First-principles data

compound; space group; system; functional; result; experimental value
SnS with dopant densities of 10^20.5 cm⁻³ for Na and 10^20.4 cm⁻³ for Sb after growth at 700 °C with anion share 0.8; -; -; HSE (33% exact exchange) defect energies in mass action; "log10 of the p-type carrier density in 1/cm³ 19.90; common logarithm of the solubility per cubic centimeter 20.56; supersaturation expressed as a chemical potential difference -0.0574 eV"; -
LaWN₃; R3m; -; r²SCAN; enthalpy of formation -1.17 eV per atom; -
LiFeF₄; I4₁md; -; PBE0; theoretical band-gap energy 5.99 eV; -
Ca₄LaO(BO₃)₃; Cm; -; GGA-PBE; cell volume per atom 13.2 Å3/atom; volume 13.01 Å³/atom (diffraction)
gamma-MoC; -; at a pressure of 10 GPa; CHGNet 0.3.0 (machine-learned potential); cell volume per atom 10.2 Å3/atom; -
Pb₂TeI₂; R3̄m; -; HSE06+D3; "theoretical direct gap E_g^dir 1.91 eV; crystal density 7.10 g cm⁻³; energy above the convex hull of competing phases 12 meV per atom"; -
delafossite YCuO₂; R3̄m; -; HSE; theoretical direct gap E_g^dir 4.02 eV; -
Pb2O; P42/mnm; -; rev-vdW-DF2; enthalpy of formation -0.52 eV per atom; Pb2O (phase not stated): formation enthalpy -51.2 kcal/mol (298 K)
Ba2MnTeO6; Fm-3m; -; GGA-PBE; magnetic moment 0.00 μB per atom; -
polar HfO₂ with an O_3c vacancy next to Si and Al (Δμ(O) = −1.5 eV); -; -; VASP (PBEsol, Makov-Payne); "relaxation energy E_rel of the first electron 1.53 eV; optical depth of the first trapped electron 2.50 eV; U parameter of the defect centre -0.544 eV; BE 2.19 eV"; -
K₂FeIO₆; P3̄1c; -; r²SCAN; "site magnetic moment (max.) 3.91 Bohr magnetons; saturation magnetic polarisation J_s 0.00 T; ferromagnetic stabilization energy relative to the lowest competing magnetic order -12 meV per magnetic atom"; -
AlSeBr; Pnma; -; r2SCAN+rVV10; enthalpy of formation -1.13 eV per atom; -
Tl₄HgSeS₂; Cc; -; r2SCAN+rVV10; enthalpy of formation -0.34 eV per atom; -
KFe2Ni2As4; Pmma; -; r²SCAN; "crystal density 4.57 g cm⁻³; cohesive energy 3.68 eV per atom; D(E_F) 0.33 per eV per atom"; -
Li₅GaS₄; P2₁/m; -; GGA-PBE; "crystal density 2.27 g cm⁻³; cohesive energy 3.50 eV per atom"; -
Sr(OH)F·2H2O; Pmc21; -; r2SCAN+rVV10; "crystal density 2.78 g cm⁻³; cohesive energy 4.06 eV per atom"; -